orthorhombic CoBe3S4 (space group Pmn21), temperature: 300
functional: r2SCAN meta-GGA
remark: without scattering by spins
largest eigenvalue of κ_lat (r2SCAN, phonon BTE, T = 300 K): 38.94 W/mK
isotope-pure κph at T = 300 K, averaged over directions (BTE, r2SCAN): 37.45 W/mK
r2SCAN phonon thermal conductivity in the a direction at 300 K from Boltzmann transport theory: 37.01 W/mK
b-axis lattice thermal conductivity at 300 K from the Boltzmann transport equation with r2SCAN: 34.47 W/mK
r2SCAN BTE lattice thermal conductivity along c at 300 K: 38.94 W/mK

rhombohedral TaLi7O6 (space group R3), Er_Li defect, 3a position with (x, y, z) = (0, 0, 0)
functional: r²SCAN with HSE06 band edges
remark: further charges may be stable
zero-phonon line for hole capture in charge state +1: 4.87 eV
lattice reorganization energy λ (h⁺ capture, initial q = +1): 1.28 eV
average phonon energy ⟨ħω⟩ for hole trapping at a defect of charge +1: 73 meV
HR factor S, lower limit (h⁺ capture, charge state +1): 17.5
classical energy barrier for hole capture by multiphonon emission at charge +1: 2.51 eV
luminescence peak if a centre of charge +1 captures a hole radiatively: 3.59 eV

AsTeSe2 (space group P1), holes
functional: HSE06 + SOC
thermoelectric power (TEP) at 600 K with doping of 1e+18 per cubic centimetre: 602 uV/K
thermoelectric power (TEP) at 600 K with doping of 1e+19 per cubic centimetre: 404 uV/K
thermoelectric power (TEP) at 600 K with doping of 1e+20 per cubic centimetre: 215 uV/K
thermoelectric power (TEP) at 600 K with doping of 1e+21 per cubic centimetre: 66 uV/K

orthorhombic Au3PdLa2Ge4 (space group C222), Cd_Au defect (4-fold site), sublattice concentration 1/9
functional: PET-OMAD-S (machine-learned potential)
ΔE_sub: 0.53 eV

orthorhombic KSrB3H12 (space group Pna21)
functional: r2SCAN meta-GGA
average QTAIM atomic volume of K: 22.7 Å³
average QTAIM atomic volume of Sr: 18.1 Å³
average QTAIM atomic volume of B: 3.8 Å³
average QTAIM atomic volume of H: 10.9 Å³

In6IrO12 (space group R-3), temperature: 300
functional: Boltzmann equation in the hybrid HSE06
average phonon broadening relative to mode frequency at 300 K from the BTE with the HSE06 hybrid functional: 3.39 %
relative coherence contribution to the lattice thermal conductivity at 300 K (BTE, HSE06): 16.25 %

monoclinic TiInCu3Se4 (space group P21/m)
functional: r2SCAN meta-GGA
energy above the convex hull: 105 meV atom⁻¹
energy of cohesion: 3.78 eV/atom
volumetric mass density: 5.37 g/cm³

tetragonal InAg4Ca3 (space group P4/mmm)
functional: r2SCAN meta-GGA
unscreened Drude plasma frequency ħω_p: 4.92 eV
minimum unscreened plasma energy over polarizations: 4.62 eV
energy of the lowest-lying plasmon: 8.17 eV
plasmonic quality factor −ε1/ε2 at 633 nm: 1.1
percentage of solar radiation absorbed by an opaque slab: 26 %
VLT (10 nm film): 38 %

tetragonal Pd4Mg (space group I4/m)
functional: r2SCAN meta-GGA
real part of the dielectric function at 633 nm: -9.2
imaginary part of the dielectric constant at a wavelength of 633 nm: 21

tetragonal MgCu2GeSe4(001) slab (space group I-42m), a half-occupied layer of Cu termination above 2 Se
functional: r2SCAN meta-GGA
directionally averaged tensile surface stress: 0.1 N/m

trigonal LaCrAs2O8 (space group P-3m1)
functional: HSE06 hybrid DFT
optical dielectric constant: 3.39
refractive index (RI): 1.84
birefringence magnitude: 0.020
electronic zero-frequency reflectivity R(0): 0.088
high-frequency polarizability α∞: 17.7 Å³ per formula unit

trigonal Sr3Te2S (space group P-3m1)
functional: r²SCAN + SOC
intrinsic Saa(900 K): -279 uV/K
intrinsic Seebeck coefficient along the c axis at 900 K: -899 uV/K

triclinic Mo2Ag2O7(1-11) slab, O termination above Ag, from the bulk band edges
functional: HSE06 hybrid DFT
surface ionisation energy: 6.95 eV

zinc-blende SiGe (space group F-43m), vacancy of Si next to a vacancy of Si, an ordered alloy
functional: HSE06 hybrid DFT
remark: v_Si–v_Si(+1) can rearrange into a lower defect; v_Si–v_Si can rearrange into a lower defect; shallow levels aren't counted
highest stable charge state: 1 e

hexagonal TiZr6Sb2 (space group P-62m)
functional: r2SCAN meta-GGA
reflectivity (450 nm): 47 %
reflectivity (550 nm): 53 %
reflectivity (633 nm): 62 %
reflectivity (650 nm): 62 %

silver nitrate (AgNO3) (space group R3c, #161), Ho-on-Ag substitution, μi fixed by the host's decomposition phases
functional: r²SCAN with HSE06 band edges
remark: further charges may be stable
defect formation enthalpy with the Fermi energy at midgap: 2.85 eV

rhombohedral ZnPdCe2O6 (space group R-3)
functional: r2SCAN meta-GGA
remark: doubtful: the cell is unstable against strain in DFT
elastic stiffness constant C44: 28.53 GPa
ν (Hill average): 0.311
longitudinal sound speed in the polycrystalline material: 3.591 km s⁻¹
polycrystalline transverse sound velocity: 1.879 km s⁻¹
Debye temperature from elastic constants: 269.0 K

orthorhombic SnZr3N (space group Cmcm)
functional: HSE06 hybrid DFT
remark: doubtful: it includes the strain energy of another functional's geometry
formation energy per atom: -1.13 eV/atom

SrAg2TeO6 (space group P21/c)
functional: r2SCAN meta-GGA
hole effective mass along a direction 8° from [10−1]: 0.98 m_0
b-axis hole effective mass: 4.2 m_0
hole effective mass along a direction 28° from [101]: 7.0 m_0

monoclinic Sn2Au8Ge (space group C2/m)
functional: r2SCAN meta-GGA
imaginary part of the interband dielectric function at 3 eV: 8.9
imaginary part of the interband dielectric function at 5 eV: 5.2

PbSnCdSe3 (space group I4mm)
functional: HSE06 hybrid DFT
atomic volume: 27.0 Å³/atom

CsHg2UI6 (space group R-3)
functional: HSE06 hybrid DFT
calculated band gap Eg: 1.69 eV

triclinic C6H12N2PdS4 (space group P-1), external pressure of 3 GPa
functional: DD-r²SCANH
calculated band gap Eg: 4.06 eV

HfZrTi2Mn8 (space group R3m), u: 5.6, double counting: fixed, bands: r2scan, kelvin: 600
functional: r²SCAN+DMFT at 600 K with U = 5.6 eV and a fixed double counting
magnetic-ion character at the poorer band edge in DMFT, set to 0 if gapless or if a wide band determines the gap: 0.00 %

trigonal ordered W0.75Mo0.25Te0.5Se0.5S (space group P3m1)
functional: r²SCAN+rVV10
partial DOS of W 5d states at EF per eV and W atom: 0.015
partial DOS of Mo 4d states at EF per eV and Mo atom: 0.20
partial DOS of Te 5s states at EF per eV and Te atom: 0.00
partial DOS of Te 5p states at EF per eV and Te atom: 0.20
partial DOS of Se 4p states at EF per eV and Se atom: 0.00
partial DOS of S 3p states at EF per eV and S atom: 0.007

rhombohedral InCdPS (space group R3m)
functional: r²SCAN + SOC
S_undoped(600 K) with DOS scattering: -964 uV/K
S_undoped(900 K) with DOS scattering: -640 uV/K

C4H12N6NiS2 (space group P21/c)
functional: r²SCAN+rVV10 shifted to the HSE06 gap
zero-frequency electronic refractive index: 1.82
optical dielectric constant: 3.32
real refractive index (589 nm): 1.86
long-wavelength Δn: 0.162
birefringence at a wavelength of 589 nm: 0.175
Abbe coefficient: 34

cubic PdK2F6 (space group Fm-3m)
functional: HSE06 hybrid DFT
ν (Hill average): 0.295
longitudinal sound speed in the polycrystalline material: 3.039 km s⁻¹
polycrystalline transverse sound velocity: 1.637 km s⁻¹
Debye temperature from elastic constants: 214.8 K

VMnFeGa (space group F-43m), +1.2% uniaxial strain along [111]
functional: MS-B86bl
remark: doubtful
net magnetic moment μ: 0.25 μ_B/atom
lab value: unstrained VMnFeGa (alloy, disordered L2_1-type Heusler, Fe/Mn mixed 50:50, Fm-3m): saturation moment per atom 0.23 μB (5 K, isothermal magnetization)

rhombohedral Ba2PI (space group R-3m), neutral V_P defect, 28-atom simulation cell, with respect to the elemental phases
functional: r2SCAN meta-GGA
remark: doubtful
energy of formation: 3.65 eV

Pd6AlSn (space group P4/mmm)
functional: r2SCAN meta-GGA
L* value: 85
color coordinate a*: -2
CIE b*: 1
CIELAB chroma C*: 2

trigonal ordered In0.5Ga0.5Sb (space group P3m1)
functional: DFT-LDA
remark: without LO-TO splitting
highest-frequency Γ mode without LO–TO splitting: 214 cm^-1